Formula  Symmetry  System  Method  Remark  Result  measured
Al3Si  Pmma  -  r²SCAN  -  density 2.65 g/cm³; energy above competing phases 59 meV/atom; cohesive energy 3.80 eV/atom; states at Fermi level 0.30 per eV per atom  -
MnCrF5  C2/c  at 300 K  r²SCAN+U  -  frequency below which heat is carried in 100 nm grains (50%) 109 cm-1; frequency below which heat is carried in 100 nm grains (90%) 422 cm-1  -
Pb5MnSb2O11  No. 63  -  HSE06  -  calculated least direct gap 2.34 eV; calculated band gap with spin-orbit coupling 2.19 eV  -
MgSn2I6  C2/m  -  rev-vdW-DF2  -  bulk modulus 15 GPa  -
AcCuOTe  No. 129  -  HISS  without LO-TO splitting  highest zone-center phonon 421 cm⁻¹  -
Rb2AgNbS4  Fddd  Nb vacancy, in the growth that favours it most  r²SCAN+rVV10 with HSE06 band edges  further charges may be stable  formation energy with Fermi level at valence band top (charge -4) 13.90 eV  -
Cu2CdSiSe2S2  Fmm2  -  r²SCAN shifted to the HSE06 gap  -  refractive index at long wavelengths 2.61; electronic permittivity 6.83; refractive index at 589 nm 2.89; birefringence at long wavelengths 0.076; birefringence at 589 nm 0.148; onset of direct absorption at 1 per μm 1.96 eV  -
Mg2Cd2Te3Se  C2  N on Se's site, in the growth that favours it most  r²SCAN+rVV10 with HSE06 band edges  further charges may be stable  formation energy with Fermi level in mid gap 1.71 eV  -
Nb2MnRh3  No. 65  -  r²SCAN  -  absorption of a small sphere in water (400 to 700 nm) 8.3 μm²/μm³; absorption of a small sphere in water (700 to 1350 nm) 3.6 μm²/μm³  -
CoWF6  R-3  -  PBEsol+SOC  -  magnetic moment 0.13 μB per atom  -
Mg5HfAu6  No. 12  -  MACE-MPA-0 (machine-learned potential)  -  volume 18.4 Å³ per atom  -
RhAuZn  P63/mmc  -  r²SCAN  -  plasma frequency 4.13 eV; rms Fermi velocity 7.90 ×10⁵ m/s; resistivity times mean free path 23.1 ×10⁻¹⁶ Ω m²; lowest plasma frequency 3.71 eV; highest plasma frequency 4.87 eV; resistivity times mean free path along best axis 16.3 ×10⁻¹⁶ Ω m²  -
KNa2As  No. 59  -  PET-OMat-S (machine-learned potential)  -  volume 30.7 Å³ per atom  -
1T-Nb2CS2  -  P = 1.5 GPa  rev-vdW-DF2  -  volume 15.6 Å³ per atom  Nb2CS2 (P-3m1) at ambient pressure: volume = 15.82 Å³/atom (diffraction)
Ca2CuAg3  No. 69  -  r²SCAN  -  states at the Fermi level per eV per atom of its element (Ca 3d) 0.33; states at the Fermi level per eV per atom of its element (Cu 3d) 0.055; states at the Fermi level per eV per atom of its element (Ag 4d) 0.027  -
V4WFe  P4/mmm  -  r²SCAN  -  states at the Fermi level 0.69 per eV per atom  -
(10-10)-oriented Nb2V3Al surface  No. 194  12.7 Å thick film  PBEsol  -  surface energy 2.70 J/m²  -
Mg(BF4)2  C2/m  -  r²SCAN+rVV10  -  nearest neighbours (B–F) 1.35 Å; nearest neighbours (Mg–F) 1.97 Å  -
Ti3Fe4Si4  No. 71  -  r²SCAN  -  log moment slope with log volume 1.77; hydrostatic bulk modulus 151 GPa  -
LaZr2Pb  No. 63  -  r²SCAN+SOC  -  calculated band gap 0.00 eV  -
Fe3O2F4  No. 5  -  r²SCAN+U  -  Curie Weiss temperature -682 K  -
Ba4Bi3O10  No. 139  -  r²SCAN  -  daylight through a 10 nm film 96 %; width of hyperbolic range 0.27 eV; mean interband ε2 from 800 to 2500 nm 4.8  -
RuPtGa2  No. 123  -  r²SCAN  -  interband ε2 (0.5 eV) 21; interband ε2 (0.75 eV) 14; interband ε2 (1 eV) 19; interband ε2 (1.25 eV) 19; interband ε2 (1.5 eV) 20; interband ε2 (2 eV) 16  -
Ca2Al3Si4  No. 36  -  r²SCAN  -  interband ε2 (3 eV) 19; interband ε2 (5 eV) 6.5  -